Experiment gives Tm2CuTe2S2O14 (P-1, 21 atoms per cell, 298 K, diffraction) a unit cell volume of 276.7 Å³.

Experiment gives NH14SmC4O8Cl2 (P21, Z = 2, 293 K, diffraction) a unit cell volume of 641.9 Å³.

Experiments find that Tm2O3 (cubic, Ia-3, Z = 16) has a unit cell volume of 1171 Å³.

Experiment gives CsBO2 (R-3c, hexagonal axes, 72 atoms per cell, diffraction) a unit cell volume of 1347 Å³.

Experiments find that C4H7ClN5 (P-1, Z = 2, 173 K, diffraction) has a unit cell volume of 323.2 Å³.

Experiment gives Ba3Ge4 (Cmmm, Z = 8, diffraction) a unit cell volume of 1743 Å³.

Experiment gives V2MgO4 (cubic, Fd-3m, 56 atoms per cell) a unit cell volume of 595 Å³.

Experiments find that Cs2NiF6 (cubic, Fm-3m, 36 atoms per cell) has a unit cell volume of 709.7 Å³.

Experiment gives H7C6NO2 (R-3, hexagonal axes, Z = 18, 90 K, diffraction) a unit cell volume of 2822 Å³.

Experiment gives LaSe (Fm-3m, Z = 4, diffraction) a unit cell volume of 220.8 Å³.

Experiments find that As2O3 (P21/c, 20 atoms per cell, diffraction) has a unit cell volume of 308.2 Å³.

Experiment gives Te (hexagonal, P3121, 3 atoms per cell) a unit cell volume of 101.9 Å³.

Experiments find that RhAs3 (CoAs3 type (D02), Im-3, Z = 8) has a unit cell volume of 604 Å³.

Experiment gives NH4IO4 (H0_4 type, I41/a, Z = 4) a unit cell volume of 454.2 Å³.

Experiments find that ZnCr2O4 (I41/amd, Z = 4, 5.4 K, synchrotron X-ray powder diffraction) has a unit cell volume of 288 Å³.

Experiments find that Mn (I-43m, 58 atoms per cell, polycrystal, 295 K, X-ray diffraction) has a unit cell volume of 707.3 Å³.